CdGeCl6 (space group R-3), on the lattice of CdSnCl6 by DD-r2SCANH => computed band gap 3.53 eV
cubic ZrO2(110)/fcc Cu(110) stack by r2SCAN+rVV10 (remark: it rests on a soft mode; an idealized interface; this method failed its lab check) => inverse interface capacitance with relaxed ions 1.3 m²/F, added equivalent oxide thickness with relaxed ions 0.4 Å
BaCoF4 (space group I4/mcm, No. 140) by r2SCAN+U => field gradient Vzz (Ba) 3.55 ×10²¹ V/m², field gradient's asymmetry (Ba) 0.00, quadrupole coupling size (Ba) 20.3 MHz, highest NQR line (Ba) 10.1 MHz, field gradient Vzz (Co) -5.62 ×10²¹ V/m², field gradient's asymmetry (Co) 0.88
Mg3MoN4 (space group C2/m), holes by HSE06 + SOC => highest power factor over relaxation time (300 K) 4.5 ×10¹⁰ W/(m K² s), highest power factor over relaxation time (600 K) 12 ×10¹⁰ W/(m K² s), highest power factor over relaxation time (900 K) 21 ×10¹⁰ W/(m K² s)
AuScO2 (space group P63/mmc) by r2SCAN shifted to the HSE06 gap => refractive index at long wavelengths 2.48, electronic permittivity 6.17, refractive index at 589 nm 2.67, birefringence at long wavelengths 0.250, birefringence at 589 nm 0.386, Abbe number 8.7
Hf3CoRu2 (space group P4/mmm) by r²SCAN => states at the Fermi level per eV per atom of its element (Hf 5d) 0.39, states at the Fermi level per eV per atom of its element (Co 3d) 0.27, states at the Fermi level per eV per atom of its element (Ru 4d) 0.17
Lu2TeO6 (space group P42/mnm, No. 136) by r²SCAN => electronic permittivity by r2SCAN 3.84
Mg4P6N12S (space group I-43m, No. 217), H(i) center by r2SCAN with HSE06 band edges => zero phonon line (hole capture at charge -1) 3.64 eV, relaxation energy (hole capture at charge -1) 2.03 eV, mean phonon energy (hole capture at charge -1) 60 meV, lower bound on the Huang Rhys factor (hole capture at charge -1) 34.0, classical barrier to nonradiative capture (hole capture at charge -1) 0.32 eV, emission peak if radiative (hole capture at charge -1) 1.61 eV
Ag4Cd3Sn2Se9 (space group P1, No. 1), non-spin-polarized by r2SCAN+rVV10 => volume 27.7 Å³ per atom
Hf8C4N (space group R-3m, No. 166) by LDA (remark: doubtful: it includes the strain energy of another functional's geometry) => formation energy -1.03 eV per atom
hexagonal La2O3 (space group P-3m1, No. 164), V(La)-Si(La) by HSE06 (remark: Si_La–v_La can rearrange into a lower defect) => net spin moment (charge -2) 0 μB
pyrite-type SnO2 (space group Pa-3) by PET-OMat-S (machine-learned potential) => volume 11.5 Å³ per atom [measured: SnO2 (P42/mnm): volume = 11.92 Å³/atom (diffraction)]
Li3TlU2Se6 (space group C2/m, No. 12) by r2SCAN+rVV10 => sizes of spin moments (with spin-orbit coupling, U) 1.82 μB, net spin moment (with spin-orbit coupling) 3.76 μB per formula unit
Ge4S7O (space group P1, No. 1) by HSE06 => bulk modulus 21 GPa
Eu3Au2 (space group R-3, No. 148) by r²SCAN => magnetisation 1.75 T, spin polarisation at Fermi level 63 %
Cu2ZnGeTeS3 (space group Cm, No. 8), (010)-oriented surface, top layer Cu, then S, from the bulk band edges by r²SCAN => surface electron affinity 5.06 eV
Na3TaSe3S (space group R3m, No. 160) by r2SCAN+rVV10 shifted to the HSE06 gap => onset of direct absorption at 1 per μm 3.86 eV, computed onset above band gap 0.16 eV, onset of direct absorption at 10 per μm 3.87 eV, direct absorption at 589 nm 0.00 per μm, efficiency of an ideal solar cell 0.5 μm thick by direct absorption 0.1 %
Ti2CoAg (space group P4/mmm, No. 123) by r2SCAN + SOC => spin magnetisation 0.39 T
ScPt2In (space group Fm-3m) by r2SCAN+rVV10 => formation energy -1.01 eV per atom
TiV2Ni (space group P4mm, No. 99) by r²SCAN => absorption of a small sphere in water (400 to 700 nm) 12 μm²/μm³, absorption of a small sphere in water (700 to 1350 nm) 3.8 μm²/μm³
majindeite (Mg2Mo3O8), V(Mg) center, on the 2b lattice site, (x, y, z) = (1/3, 2/3, 0) by r2SCAN with HSE06 band edges => transition level above valence band (-1/-2) 1.49 eV, transition level below conduction band (-1/-2) 1.49 eV
Mg2NiNb2O8 (space group C2/c, No. 15), evaluated at temperature T = 600 K by r2SCAN+U => lattice thermal conductivity within one 100 nm grain (a) 2.3 W/(m K), lattice thermal conductivity within one 100 nm grain (b) 2.8 W/(m K), lattice thermal conductivity within one 100 nm grain (c) 3.3 W/(m K)
Ti8FeCo2 (space group C2/m, No. 12) by r²SCAN => volume 15.0 Å³ per atom
amorphous silicon-oxygen (33.3 at.% Si and 66.7 at.% O), S(O) center by HSE06 (remark: this method missed its lab check; a learned potential made the glass; HSE06 spreads holes too much in silica) => standard deviation over sites of the vertical level above valence band (charge +2 to +1) 0.44 eV, standard deviation over sites of the vertical level above valence band (charge +1 to 0) 0.73 eV, standard deviation over sites of the vertical level above valence band (charge 0 to +1) 0.06 eV, standard deviation over sites of the vertical level above valence band (charge -1 to 0) 0.26 eV